DFT results

Compound, Symmetry, Theory, Remark, Highest zone-center phonon frequency [cm⁻¹], experimental value
ZrSe3, Cmcm, r2SCAN+rVV10, has imaginary modes; without LO-TO splitting, 301, "ZrSe3 (monoclinic quasi-1D ZrSe3, P21/m): highest zone-centre phonon 302 cm⁻¹ (300 K, Raman scattering)"
AgCl3, #166, DFT (LDA), doubtful: it relaxed to a cell whose proportions differ from the given one's by over 8%; without LO-TO splitting, 289, -